Simulation summary

crystal  space group  case  observed  method  remark  result
CdNpCl6  C2/m  -  -  r²SCAN+rVV10  -  electron effective mass along a direction 5° from [001] 16 m0
Na₄Ce₃InS₈  R-3m  -  -  r²SCAN  -  V/N 24.0 Å³ per atom
La₃Mo₂O₁₀  P1  -  -  r²SCAN+U  -  elastic constant C24 12.8 GPa; elastic constant C25 -1.8 GPa; elastic constant C26 -13.8 GPa; elastic constant C34 -11.4 GPa; elastic constant C35 -18.9 GPa; elastic constant C36 -12.8 GPa
HfSe₃  Cmcm  (130) face, Se termination above Se (out of HfSe), Hf (out of HfSe), Se and Se  -  r²SCAN+rVV10  -  perpendicular relaxation of the outermost selenium atoms away from the slab's central plane -0.15 Å
Zr₃C₂S  P6₃/mmc  -  -  r²SCAN  -  4d orbital population per Zr atom (occupied states) 2.9; occupied Zr 4d band center relative to the Fermi level -3.84 eV; 2p orbital population per C atom (occupied states) 3.3; occupied C 2p band center relative to the Fermi level -3.46 eV; 3p orbital population per S atom (occupied states) 4.7; occupied S 3p band center relative to the Fermi level -5.24 eV
ML MoTe₂/W(111) interface  -  -  -  r²SCAN+rVV10  -  unrelaxed work of separation W_sep 1.670 J/m^2; interfacial separation d_int 2.161 Å; work function Φ of the contact 4.200 eV; vacuum level shift on adding the 2D layer 0.036 eV
Au(H₅O₂)(NO₃)₄·H₂O  C2/c  -  -  r²SCAN+rVV10  -  calculated VBM–CBM gap 2.58 eV
orthorhombic perovskite NaSbO₃  -  -  volume 11.21 Å³/atom (diffraction)  r²SCAN  -  V/N 11.3 Å³ per atom
monoclinic wolframite ScNbO₄  -  point defect N_O, site 4g at 0.28 0.39 0.06  -  r²SCAN with HSE06 band edges  further charges may be stable  (3+/0) charge transition level above the VBM 1.83 eV; (3+/0) charge transition level below the CBM 3.29 eV; (0/-) charge transition level above the VBM 2.06 eV; (0/-) charge transition level below the CBM 3.06 eV
Sr₂Rh₄PtB₄  Fmmm  -  -  r²SCAN  -  DOS at E_F 0.094 per eV per atom
BaMn₂O(PO₄)₂  C2  neutral point defect V_Mn, Mn-rich  -  r²SCAN+U  -  net magnetic moment change Δμ -5 Bohr magnetons
Bi₂Sb₂S₃Se₃  R3m  -  -  PET-OMAD-S+D3(BJ) (machine-learned potential)  -  softest optical mode frequency at q = 0 (negative if unstable) 25.40 1/cm
Na2Bi(CO3)(PO4)  P21/m  -  -  r²SCAN  -  energy separation between the two highest valence bands 0.00 eV
SnPtS3Se  Pm  -  -  HSE  -  calculated VBM–CBM gap 1.54 eV
NbSi₂(0001) (P6₂22)/CoSi₂(111) (Fm-3m)  -  -  -  r²SCAN+rVV10  -  work of separation per unit area 3.06 J/m^2; minimum interfacial distance 2.27 Å; Φ(film) − Φ(substrate) -0.99 eV
SrCaZnP2  Cmc21  interstitial H, in the growth that favours it most  -  r²SCAN with HSE06 band edges  -  E_f(q = +1, E_F = E_VBM) 0.64 eV; E_f(q = -1, E_F = E_VBM) 2.13 eV
ScInO3  R-3  -  -  r²SCAN  -  pressure derivative of the band gap 35.6 meV/GPa; calculated bandgap volume deformation potential α_V -6.44 eV; calculated direct band gap deformation potential ∂E_g,dir/∂ln V -6.82 eV; bulk modulus (K) 181 GPa
Rb₂SbB₃O₈  P2₁/c  point defect V_O, site 4e at 0.05 0.65 0.71  -  r²SCAN with HSE06 band edges  further charges may be stable  (2+/+) charge transition level above the VBM 2.18 eV; (2+/+) charge transition level below the CBM 3.49 eV; (+/0) charge transition level above the VBM 2.40 eV; (+/0) charge transition level below the CBM 3.27 eV
Rh2Al5  P63/mmc  -  -  r²SCAN  -  average Rh Bader charge -4.24 e; average Al Bader charge 1.70 e
Fe₈Ga  C2/m  (310) face  -  r²SCAN  -  work function Φ 3.93 eV
Ag₇Ga₃  C2/m  -  -  r²SCAN  -  average volume of silver atoms by Bader partitioning 17.5 Å³; average volume of gallium atoms by Bader partitioning 15.6 Å³
Sn₂GeSi  Pmm2  -  -  BLYP  -  E_form 0.13 eV/atom
Ga₄V₂O₉  P-3c1  at 300 K  -  r²SCAN+U  -  κ_L along a in a single 100 nm grain 4.1 W m-1 K-1; lattice contribution to the thermal conductivity along b within one grain of size 100 nm 4.1 W m-1 K-1; single-grain lattice thermal conductivity κ_l (c axis, 100 nm grain) 5.0 W m-1 K-1
TaMoW₂  P2/m  -  -  HSE  -  D(E) averaged from about 0.2 eV below to about 0.2 eV above E_F 0.308 states/eV per atom; Fermi velocity averaged over the Fermi surface 7.856 10⁵ m/s